First-principles data

With GGA-PBE, we obtain for zinc-blende gallium phosphide (space group No. 216) a calculated lowest direct bandgap of 1.483 eV. Experiment gives GaP (F-43m) a smallest direct gap of 2.78 eV (zincblende, 300 K).

With GGA-PBEsol, we obtain for ordered Sc₀.₅In₀.₅N (space group No. 156) a mean long-wavelength refractive index of 2.629.

With r2SCAN meta-GGA, we obtain for AlBP₂ (space group No. 156) (biaxial ε_∥ = -1%, (112̄0) plane) a harmonic average of the effective mass of holes over crystal directions of 0.416 mₑ.

With HSE06@PBE, we obtain for a 2D form of antimony telluride (Sb₂Te₃) (space group No. 62) (2 ML) a calculated lowest direct bandgap of 0.974 eV.

With HSE06 hybrid DFT, we obtain for ordered In₀.₅Al₀.₅F₂ (space group No. 15) a calculated minimum direct energy gap of 3.55 eV.

With r2SCAN+U, we obtain for Al₂NiSrO₆ (space group No. 162) a net spin moment of 0.00 Bohr magnetons per atom.

Calculations on Ba2LaGaS5 (space group Ima2) with r2SCAN+rVV10 yield a D_calc of 4.67 g cm⁻³, an energy above the convex hull of competing phases of -8 meV per atom and a cohesive energy of 5.11 eV atom⁻¹.

Calculations on double perovskite strontium yttrium ruthenate with r2SCAN meta-GGA yield a volume of 13.7 Å^3/atom.

With r2SCAN+rVV10, we obtain for TcRuI₆ (space group No. 146) a maximum local moment m_max of 2.12 μB, a saturation magnetization of 0.00 T and an energy of the lowest non-ferromagnetic order relative to the ferromagnetic state of -9 meV per magnetic atom.

With GGA-PBE, we obtain for AgNCO (space group No. 160) a volume of 16.3 Å^3/atom.

With MACE-MPA-0 (machine-learned potential), we obtain for NbTiHfN₃ (space group No. 107) (remark: without LO-TO splitting) a top zone-centre optical mode of 564 1/cm.

Calculations on Mo₂Sb₃O₁₂B (space group No. 1) with r2SCAN meta-GGA yield a D_calc of 4.60 g cm⁻³, an energy above the convex hull of competing phases of 56 meV per atom and a cohesive energy of 5.12 eV atom⁻¹.

Calculations on YBO3 (space group Pnma) with r2SCAN meta-GGA yield a volume of 10.7 Å^3/atom. In the lab, YBO3 (Cmcm) shows a volume of 10.89 Å³/atom (diffraction).

Calculations on IrCaN (space group No. 198) with GGA-PBE yield a D_calc of 8.99 g cm⁻³, an energy above the convex hull of competing phases of 345 meV per atom, a cohesive energy of 5.04 eV atom⁻¹ and a DOS at E_F of 0.31 per eV per atom.

With GGA-PBE, we obtain for ScKTe₂ (space group No. 166) a volume of 33.0 Å^3/atom.

With r2SCAN+rVV10, we obtain for AgRb₃Cs₂Sb₂ (space group No. 166) (element: Rb) a minimum phonon wavenumber over q = 0 optical modes and cell-doubling modes (r²SCAN with a dispersion correction) of 15 1/cm.